DFT results

r2SCAN with spin–orbit coupling run on monteponite (CdO), electron transport (remark: The undoped crystal's own electrons and holes change the coefficient by 10 μV/K or more up to 10¹⁸ per cm³ at 300 K, up to 10¹⁹ at 600 K and up to 10¹⁹ at 900 K, and the second set's often at heavier doping and lower temperature too. Those values hang on the gap, and on giving electrons and holes the same relaxation time. r2SCAN usually makes a gap too narrow. HSE06 gives these bands a gap of 0.88 eV) finished: Seebeck coefficient at 300 K (doping 1e+18 per cm³) = -66 μV/K, Seebeck coefficient at 300 K (doping 1e+19 per cm³) = -85 μV/K, Seebeck coefficient at 300 K (doping 1e+20 per cm³) = -24 μV/K
r2SCAN+U run on TlCuZrF7 [Cmcm, #63] finished: mean Bader basin volume (Tl) = 29.7 Å³, mean Bader basin volume (Cu) = 8.8 Å³, mean Bader basin volume (Zr) = 9.5 Å³, mean Bader basin volume (F) = 14.2 Å³
r2SCANh run on Cd2Sn2As3P [C2] finished: volume = 27.4 Å³/atom
r2SCAN+rVV10 run on Sr3ThTe7 [Imm2, #44] finished: mean Bader basin volume (Sr) = 20.8 Å³, mean Bader basin volume (Th) = 22.8 Å³, mean Bader basin volume (Te) = 43.3 Å³
DFT (PBEsol) run on Sn2HfSiO8 [Cmm2, #35] finished: calculated smallest direct gap = 1.988 eV
r2SCAN with HSE06 band edges run on Cu2ZnSnS4 [I-42m, #121], Sb at the Sn position (Sb_Sn), growth conditions giving the lowest defect formation energy finished: formation energy with Fermi level in mid gap = 0.95 eV
DFT (PBEsol) run on TaCo2Al [Fm-3m] finished: density of states within about 0.2 eV of the Fermi level = 0.472 states/eV per atom, mean Fermi velocity = 2.834 10⁵ m/s, spin polarisation near the Fermi level = 10.21 %, largest spin moment on one atom = 0.962 μB; vs experiment: ordered moment = 0.75 μB (for Co)
r2SCAN meta-GGA run on YIr2Ge2 [I4/mmm, #139] finished: interband ε2 (3 eV) = 12, interband ε2 (5 eV) = 10
r2SCAN meta-GGA run on Nb4InC2Se [P-6m2, #187] finished: mean Bader basin volume (Nb) = 13.5 Å³, mean Bader basin volume (In) = 24.1 Å³, mean Bader basin volume (C) = 11.7 Å³, mean Bader basin volume (Se) = 20.5 Å³
r2SCAN with spin–orbit coupling run on RbPb2YCl8 [P2/m, #10] finished: valence spin splitting = 0.00 meV, valence spin splitting coefficient α = 0.00 eV Å, conduction spin splitting = 0.00 meV, conduction spin splitting coefficient α = 0.00 eV Å
r2SCAN meta-GGA run on SrPtIn4(010) surface [Cmcm, #63], terminated by In over Sr and, on the other side, terminated by 2 In over In finished: mean surface energy = 0.80 J/m², mean tensile surface stress averaged over directions = 0.2 N/m
PET-OMat-S (machine-learned potential) run on Mo2Ru3Ni [P3m1, #156] finished: volume = 14.0 Å³/atom